First-principles data

HSE06 gives Tl2UBr4F2 (C2/m) a calculated E_gap of 3.4 eV.

HSE06 gives CaLaAlO4 (Cmcm) a calculated E_gap of 4.8 eV.

HSE06 gives CsClF2 (R-3m) (remark: doubtful: it relaxed to a cell whose proportions differ from the given one's by over 8%) a calculated E_gap of 5.6 eV.

HSE06+D3 gives C10H2F4O2S (P-1) a calculated E_gap of 4.1 eV.

HSE06 predicts that silver copper tantalum sulfide (AgCu2TaS4) (P-42m) has a calculated E_gap of 2.8 eV.

r2SCAN gives Sn9Si2C (P3m1) (-2.4% uniaxial strain along [1-100]) a calculated E_gap of 0.0 eV.

HSE06 gives cobalt gold fluoride (CoAu2F8) (C2/m) a calculated E_gap of 0.0 eV.

r2SCAN gives intermetallic ScTiAg (P4/nmm) a calculated E_gap of 0.0 eV.

r2SCAN gives KBaSiO3(OH) (P21) a calculated E_gap of 4.7 eV.

HSE06 gives strontium calcium mercury fluoride (SrCaHgF6) (Imm2) a calculated E_gap of 5.1 eV.

r²SCAN+rVV10 gives silver(I) dicyanamide (P3121) a calculated E_gap of 3.5 eV.

HSE06 gives Cr2Se2IBr (Imm2) a calculated E_gap of 1.6 eV.

HSE06 gives intermetallic Ti3Cu4Al2 (P-3m1) a calculated E_gap of 0.0 eV.

HSE06 predicts that lakargiite (calcium zirconium trioxide) (under uniaxial strain of +1.6% in the [010] direction) has a calculated E_gap of 5.6 eV.

r2SCAN gives Ra2LaSbO6 (R-3) (under uniaxial strain of +1.5% in the [11-20] direction, other dimensions fixed) (remark: doubtful) a calculated E_gap of 4.5 eV.

r²SCAN+U predicts that cobalt chromium zirconium oxide (CoCrZrO5) (P21/c) has a calculated E_gap of 0.7 eV.

r2SCAN predicts that molybdenum manganese arsenide (MoMnAs) (P4/nmm) (under uniaxial strain of +3% in the [100] direction) has a calculated E_gap of 0.0 eV.

HSE06 gives Ta2TiSiC4 (P3m1) (ordered, space group P3m1, 30% unlike pairs) a calculated E_gap of 0.0 eV.

HSE06 predicts that Sr2OI2 (Ibam) ((100) plane strained biaxially by -1%) has a calculated E_gap of 4.5 eV.

optB86b-vdW gives CaSi2 (I41/amd) a calculated E_gap of 0.0 eV. Experiment gives it a band gap of 0 eV (a metal, no gap).

HSE06 gives Cu2HgSiTe4 (Pmn21) a calculated E_gap of 1.0 eV.

SOGGA11 predicts that CrVMoN3 (P3m1) (remark: doubtful) has a calculated E_gap of 0.0 eV.

r2SCAN predicts that AgInHfS3 (Cmcm) has a calculated E_gap of 1.0 eV.

HSE06 gives SrCa(CO3)2 (Pmc21) a calculated E_gap of 6.8 eV.

TPSS gives Sn3PbSi2 (Imm2) a calculated E_gap of 0.0 eV.

HSE06 predicts that CrTa2Se2S4 (R3m) has a calculated E_gap of 0.0 eV.

HSE06 predicts that Ca4Al6O12Te (I-43m) has a calculated E_gap of 4.2 eV.

HSE06 gives TiSiTe3 (R-3) a calculated E_gap of 1.1 eV.

HSE06 predicts that barium strontium gold nitride (BaSrAuN) (R3m) has a calculated E_gap of 1.3 eV.

HSE06 with spin-orbit coupling predicts that KBOC (R3m) (at the r2SCAN geometry) has a calculated E_gap of 6.9 eV.

HSE06 predicts that Hg2SiSeS3 (P1) has a calculated E_gap of 2.0 eV.

LDA predicts that cadmium lead arsenide (CdPbAs2) (P-4m2) has a calculated E_gap of 0.0 eV.